DFT-HSE06 gives tetragonal Tl$_{4}$CdI$_{6}$ [P4/mnc] a calculated bandgap of 2.93 eV. As measured, it has a band gap of 2.8 eV (direct).
MACE-MPA-0 (machine-learned potential) predicts that tetragonal V$_{2}$RhAuNi$_{8}$ [P$\bar{4}$m2] (remark: without LO-TO splitting) has a highest optical phonon frequency at Γ of 394 cm^-1.
r2SCAN with HSE06 band edges gives SrSi on top of Si(111), with Se segregation (remark: this method failed its lab check) an electron barrier height of 0.72 eV and a hole barrier height of 0.40 eV.
r2SCAN and r2SCAN+rVV10 gives monoclinic Sb$_{2}$Te$_{5}$ [C2/m] a wavenumber of the highest-lying longitudinal polar phonon of 185 cm^-1.
r2SCAN+rVV10 gives AuBa4Te3 [Pmmm] a saturation magnetic polarisation J$_{s}$ of 0.029 T and a DOS spin polarization at E$_{F}$ of 47 %.
DFT-r2SCAN gives P on Si's site next to P on Si's site in zinc-blende SiGe [F-43m] (an ordered alloy) (remark: P_Si–P_Si(+2) can rearrange into a lower defect; P_Si–P_Si can rearrange into a lower defect; P_Si(+1) can rearrange into a lower defect) a binding energy (P$_{Si}$ (q = +1) + P$_{Si}$ (q = +1) -> (P$_{Si}$–P$_{Si}$) (q = +2), positive = bound) of -0.28 eV.
DFT-r2SCAN predicts that trigonal Zn$_{2}$Hg$_{2}$SeTe$_{3}$ [P3m1] (biaxial ε$_{∥}$ = -2.4%, (10$\bar{1}$0) plane) has a wavenumber of the lowest-lying optical phonon at the Brillouin zone centre (negative if imaginary) of 15.80 cm^-1.
HSE06+D3(BJ) gives monoclinic In$_{3}$GaTe$_{2}$S$_{2}$ [Cm] an atomic volume of 28.9 Å³ per atom.
PET-OMat-S (machine-learned potential) predicts that trigonal VTaP$_{2}$ [P$\bar{3}$m1] has an elastic stiffness constant C$_{44}$ of 203.6 GPa, a Hill-averaged Poisson ratio of 0.226, a polycrystalline longitudinal elastic wave velocity v$_{l}$ of 6.095 km s⁻¹, a transverse wave speed c$_{T}$ in a polycrystalline solid of 3.627 km s⁻¹ and a Debye temperature (elastic) of 488.9 K.
DFT-HSE06 predicts that the interface of AlAs on GaAs(001) has a valence band lineup (AlAs measured from GaAs) of -0.50 eV and a conduction band lineup (AlAs measured from GaAs) of 0.22 eV.
DFT-r2SCAN predicts that SnAgY3S7 [P6_3] has an effective mass of electrons in the (001) plane of 1.5 m_0 and a c-axis electron effective mass of 0.39 m_0.
DFT (LDA) predicts that Co substituting for Ni (site 1 of 2) in Ni3AgAl4 [P4/mmm] (1 in 12) (remark: doubtful: it includes the strain energy of another functional's geometry) has a substitutional energy of 0.14 eV.
r2SCAN+rVV10 gives amorphous In92Zn8 oxide (remark: a learned potential made the glass) a material density of 6.783 g cm⁻³, a tensile modulus of 103.523 GPa, an average cation coordination of 5.440, a mean bond length ⟨d⟩ of 2.150 Å and a ΔE$_{f}$ of -1.745 eV per atom.
SevenNet-l3i5 (machine-learned potential) predicts that cubic Zr$_{3}$TiO [Pm$\bar{3}$m] has an atomic volume of 18.1 Å³ per atom.
DFT-PBEsol gives hexagonal Hf$_{3}$Zr$_{3}$CoBi$_{2}$ [P$\bar{6}$2m] (biaxial ε$_{∥}$ = +1%, (0001) plane) an atomic volume of 21.3 Å³ per atom.
DFT-HSE06 predicts that cubic W [Pm$\bar{3}$n] (biaxial ε$_{∥}$ = -0.75%, (001) plane) has a wavenumber of the lowest-lying optical phonon at the Brillouin zone centre (negative if imaginary) of 99.87 cm^-1.
r2SCAN+U predicts that FeVO3 [P21/c] has a hole mass 16° off [10$\bar{1}$] of 22 m_0, a b-axis hole mass m$_{h}$,b of 22 m_0 and a hole mass 8° off [101] of 49 m_0.
DFT-r2SCAN gives rock-salt CsH [Fm$\bar{3}$m] a r2SCAN gap without SOC of 2.63 eV. When CsH (Fm-3m) is measured, the band gap is 4.4 eV (at zero pressure).
DFT-r2SCAN gives the complex formed by a gallium dopant on an aluminum site and a zirconium dopant on an aluminum site in 2H-AlN a (+/0) thermodynamic transition level above the valence band edge of 4.09 eV and an acceptor ionization energy (0/-) of 4.63 eV.
DFT-HSE06 predicts that the (101) surface of BaCdSbF [P4/nmm] (ending in Ba over CdF, from the bulk band edges) has a valence band maximum below the vacuum level of 2.79 eV.
DFT-r2SCAN predicts that A15 Nb$_{3}$Pt [Pm$\bar{3}$n] has a length of lattice vector a of 5.168 Å. As measured, it has a = 5.156 Å (diffraction).
DFT-r2SCAN gives Zr35Ru [P-6m2] a D$_{calc}$ of 6.57 g cm⁻³, a ΔE vs. competing phases of 71 meV atom⁻¹, an E$_{coh}$ of 5.68 eV per atom and a density of states at the Fermi energy of 0.99 per eV per atom.
DFT-PBEsol predicts that orthorhombic La$_{2}$TiGeO$_{7}$ [Cmc2$_{1}$] (sheared by +3% between the [001] and [100] axes) has an elastic strain energy of 4.243 meV atom⁻¹ and a stress in shear of 3.698 GPa.
r2SCAN on a learned potential's paths gives barium hopping between interstitial positions in orthorhombic BaNb$_{2}$O$_{6}$ [Pbam] (ion charge: 2, path: the easiest that leads in all three directions) a migration barrier E$_{m}$ for 3D percolation of 3.71 eV.